Computed values

zinc-blende ZnS in F4̄3m, No. 216; TPSS; volume per atom: 20.0 Å³ per atom [experiment: volume = 20.51 Å³/atom (diffraction)]
Rb2HgO2 in I4/mmm; DFT-r2SCAN; volume per atom: 24.4 Å³ per atom [experiment: volume = 24.39 Å³/atom (diffraction)]
B1 Be2 F2 Na1 O3 in P2₁, No. 4; DFT-r2SCAN; volume per atom: 10.1 Å³ per atom [experiment: B1 Be2 F2 Na1 O3 (C2): volume = 10.66 Å³/atom (diffraction)]
Cs2 O7 W2 in P3̄m1, No. 164; DFT-r2SCAN; volume per atom: 26.8 Å³ per atom
Ga1 In1 N2 in P4̄m2, No. 115, -2.4% uniaxial strain along [001]; PW91; volume per atom: 13.7 Å³ per atom
In1 K2 Se4 Ta1 in I4̄2m, No. 121; r2SCAN+rVV10; volume per atom: 30.4 Å³ per atom
H1 N1 Na1 Y1 in P4/mmm, No. 123; DFT-HSE06; volume per atom: 13.9 Å³ per atom
Pd2 Si4 Y3 Zn2 in C2/m, No. 12; DFT-r2SCAN; volume per atom: 17.8 Å³ per atom
HfZrSi2 in Pmc21; SevenNet-0 (machine-learned potential); volume per atom: 17.5 Å³ per atom
Au3 Ba1 Bi3 K2 in P6₃/mcm, No. 193; DFT-r2SCAN; volume per atom: 33.7 Å³ per atom
A15 Mo3Si in Pm-3n; DFT (LDA); volume per atom: 14.1 Å³ per atom [experiment: volume = 14.61 Å³/atom (diffraction)]
C1 N3 Ti3 V1 in P4mm, No. 99; GFN1-xTB (tight binding); volume per atom: 8.8 Å³ per atom